DFT results

PBE gives Nb (Im-3m) a V/N of 18 Å3/atom. Experimentally, it has a volume of 17.98 Å³/atom (diffraction).

HSE06 predicts that monoclinic RbPSe2F2 (C2/c) has a theoretical direct band gap of 3.71 eV.

BLYP gives MnZnPI (Cm) (+2.25% biaxial strain in the (010) plane, other dimensions held) a N(E) within ~0.4 eV of E_F of 0.192 states/eV per atom and a largest atomic spin magnetic moment of 4.292 Bohr magnetons.

revPBE gives zincblende carborundum (at 8 GPa) a theoretical direct band gap of 4.590 eV. Experimentally, SiC (cubic, F-43m) at ambient pressure has a smallest direct gap of 6.0 eV (300 K).

PBE predicts that cubic gallium monoarsenide (at 8 GPa) has a V/N of 22 Å3/atom. Measurements on GaAs (F-43m) at ambient pressure find a volume of 22.59 Å³/atom (diffraction).

r2SCAN gives rhombohedral W4B2C3 (R-3m) a shear modulus of 275.4 GPa and an elastic modulus of 666 GPa.

r²SCAN+U predicts that trigonal LiUOsO6 (P-31c) has a ρ of 8.57 g/cm^3 and a decomposition energy (negative if stable) of 108 meV atom⁻¹.

PBEsol gives wurtzite AlN (P63mc) (at 2 GPa) a bulk modulus B of 209 GPa. When AlN (P63mc) at ambient pressure is measured, the bulk modulus is 201 GPa.

r2SCAN gives triclinic CrMn12Ni3Si26 (P1) (remark: the magnetic order is undecided) a highest magnetic moment on any atom of 0.55 Bohr magnetons and a spontaneous magnetization of 0.00 T.

PBEsol gives LiMgPt2 (P-6m2) an electrical resistivity at 300 K of 6 μΩ cm.

PBE predicts that tetragonal ScAlN2 (P-4m2) (+0.75% biaxial strain in the (100) plane) has an electron effective mass m* of 0.64 m0.

r2SCAN gives K3Ir4Sb4 (I-43m) a theoretical band-gap energy of 0.0 eV.